Calculated properties

tetragonal potassium hexachlorostannate (#128) / r²SCAN+rVV10 / average volume per atom 26.8 A^3/atom; vs experiment: volume = 27.61 Å³/atom (diffraction)
CoInSi (P21/m) / MACE-MPA-0 (machine-learned potential) / average volume per atom 15.6 A^3/atom
Rb3Re2NCl10 (#139) / r²SCAN+rVV10 / average volume per atom 27.2 A^3/atom
In2B4P3Sb3 (#156) / rVV10 / average volume per atom 20.1 A^3/atom
Sc2Ti2Cu2O (#139) / DFT (r2SCAN) / average volume per atom 15.4 A^3/atom
CaCu2In5 (#71) / DFT (r2SCAN) / average volume per atom 22.3 A^3/atom
ZnMnF5 (#15) / r²SCAN+U / average volume per atom 12.6 A^3/atom
Y4Sb3As (#65) / r²SCAN+rVV10 / average volume per atom 28.2 A^3/atom